Calculated properties

With r2SCAN+rVV10, we obtain for melt-quenched amorphous SiB0.808C0.115 (mass density 2.485 g cm⁻³) (remark: a learned potential made the glass) a S_vib(300 K) of 1.73 k_B per atom and a zero point energy EZP of 86.2 meV atom⁻¹.

With r2SCAN+rVV10, harmonic, we obtain for rhombohedral Sc3SbTe2 (R-3m) (element: Te) an upper bound over lower bound of the lowest forbidden phonon frequency range (DFT-r2SCAN, 1 if there is none) of 1.22, a DFT-r2SCAN zero point energy of 27.7 meV atom⁻¹, a vibrational contribution to the entropy at 298 K using the r²SCAN functional of 216.0 J/(mol K), an average vibrational frequency of Te (r2SCAN) of 113 1/cm, a ⟨F⟩_Te (r²SCAN) of 109 N/m and an RMS displacement of Te along one axis at 0 K (r2SCAN) of 0.0367 Å.

With r2SCAN, quasi-harmonic to first order, at constant pressure, with the electrons' part, if any, we obtain for tetragonal AlFeN2 (P-4m2) a r2SCAN isobaric heat capacity at room temperature of 67.6 J/(mol K).

With DFT (r2SCAN), we obtain for orthorhombic Ti5Si4 (Pnma) a lattice vibrational entropy at 50 K of 5.4 J/(mol K), a lattice vibrational entropy at 100 K of 35.1 J/(mol K), a lattice vibrational entropy at 200 K of 118.8 J/(mol K), a lattice vibrational entropy at 298 K of 189.9 J/(mol K), a lattice vibrational entropy at 600 K of 333.9 J/(mol K) and a lattice vibrational entropy at 1000 K of 445.5 J/(mol K).

With r2SCAN, quasi-harmonic to first order, at constant pressure, with the electrons' part, if any, we obtain for calcium-ferrite-type Co2CaO4 a r2SCAN isobaric heat capacity at room temperature of 126.0 J/(mol K).

With PBEsol+DMFT, we obtain for orthorhombic vanadium monosulfide (VS) (Pnma) (shear strain of +2.25% between the [001] and [100] directions) a γ of 6.806 mJ/(mol K²).

Calculations on ScCo2AlGa (Cmmm) (1 + 1 superlattice) with PBEsol+DMFT yield a γ of 8.835 mJ/(mol K²).

Calculations on tetragonal tin arsenide (SnAs) (I4mm) with r2SCAN+rVV10 yield a distance to the convex hull of 0.0 meV atom⁻¹, a cohesive energy of the solid of 3.36 eV/atom, a N(EF) of 0.25 per eV per atom, a bare Sommerfeld coefficient of 1.20 mJ/(mol K²), a ρ_calc of 6.55 g/cm^3 and a spin-orbit-corrected formation energy per atom of -0.090 eV/atom. Measurements on SnAs (Fm-3m) find a Sommerfeld coefficient of 2.66 mJ/(mol K²) (from 0.4 to 6 K, by thermal relaxation calorimetry, on a crystal).

With DFT (r2SCAN), we obtain for RhPdSn (P63/mmc) a distance to the convex hull of 19 meV atom⁻¹, a cohesive energy of the solid of 4.71 eV/atom, a N(EF) of 0.36 per eV per atom, a bare Sommerfeld coefficient of 2.55 mJ/(mol K²), a ρ_calc of 11.17 g/cm^3 and a spin-orbit-corrected formation energy per atom of -0.439 eV/atom.

With PBEsol+DMFT, we obtain for tetragonal PdTa (P4/nmm) a γ of 2.300 mJ/(mol K²).

With PBEsol+DMFT, we obtain for monoclinic Mo2La2C3 (C2/m) (under biaxial strain of -1.5% in the (100) plane) a γ of 5.348 mJ/(mol K²).

Calculations on CuAlTe2 (I-42d) with r2SCAN+rVV10 yield a heat capacity Cv at 50 K of 37.2 J/(mol K), a heat capacity Cv at 100 K of 65.6 J/(mol K), a heat capacity Cv at 200 K of 87.2 J/(mol K), a heat capacity Cv at 298 K of 93.6 J/(mol K), a heat capacity Cv at 600 K of 98.0 J/(mol K) and a heat capacity Cv at 1000 K of 99.2 J/(mol K).